Calculated properties

formula & space group & system & functional & computed direct band gap [eV] & experimental value \\
\hline
alpha-SnS & Pnma & - & HSE06@PBE & 1.619 & smallest direct gap = 1.5 eV (orthorhombic alpha) \\
Sc2InGaSe6 & R3 & +3% biaxial strain in the (0001) plane & r2SCAN & 1.084 & - \\
In$_{2}$CS & R3m & - & HSE06 & 0.418 & - \\
ZrS$_{2}$ & - & 2D sheet & LDA & 1.567 & - \\